## MgF2 (P-31m, no. 162)
DFT (r2SCAN) results
volume: 11 Å³ per atom
experimental value: MgF2 (P42/mnm): volume 10.88 Å³/atom (diffraction)

## glassy (ZrO2)0.494(La2O3)0.235(BaO)0.185(GeO2)0.086
r²SCAN+rVV10 results
remark: a learned potential made the glass
Cahill-Pohl minimum thermal conductivity at 300 K: 0.79 W/(m K)
Cahill-Pohl minimum thermal conductivity at high temperature: 0.86 W/(m K)
longitudinal speed of sound: 4.79 km/s
transverse speed of sound: 2.46 km/s

## ordered In0.75Ga0.25P0.375As0.625 (P1, no. 1), neutral As-site vacancy (site 2 of 5), vs. pure elements, 32 atoms/cell
DFT (PBEsol) results
formation energy: 2.2 eV

## BaCu3InS4 (Ama2, no. 40)
DFT (r2SCAN) results
field gradient Vzz (Ba): 6.44 ×10²¹ V/m²
field gradient's asymmetry (Ba): 0.29
quadrupole coupling size (Ba): 36.7 MHz
highest NQR line (Ba): 18.6 MHz
field gradient Vzz (In): -6.68 ×10²¹ V/m²
field gradient's asymmetry (In): 0.36